C16H12CdN10O6 (P-1, Z = 1, 293 K, diffraction) | experimental | unit-cell volume 513.1 Å³
LaAu2Bi (hexagonal P63/mmc, P63/mmc, 8 atoms per cell, single crystal, 296 K, single-crystal X-ray diffraction) | experimental | unit-cell volume 196.4 Å³